DFT results

1. Cu2AgTlS2 (C2/m): r2SCAN+rVV10 average volume per atom 19.0 Å³/atom
2. rutile-type RhO2, at a pressure of 3 GPa: PBEsol average volume per atom 10.1 Å³/atom
3. LaN (Pmmn): r2SCAN+rVV10 average volume per atom 18.5 Å³/atom [experiment: LaN (Fm-3m): volume 18.50 Å³/atom (diffraction)]
4. CuCsSe4 (P212121): r2SCAN+rVV10 average volume per atom 28.6 Å³/atom
5. LiK3Br4 (Pm-3m): PBE average volume per atom 34.6 Å³/atom
6. fluorite-type Ga2Pt (Fm-3m): r2SCAN average volume per atom 17.4 Å³/atom [experiment: volume 17.21 Å³/atom (diffraction)]
7. GeC (R-3m), uniaxial strain ε = +1.2% along [0001]: PBEsol average volume per atom 12.4 Å³/atom
8. lithium niobate-type TiMgO3: PBEsol average volume per atom 10.2 Å³/atom [experiment: TiMgO3 (R-3): volume 10.25 Å³/atom (diffraction)]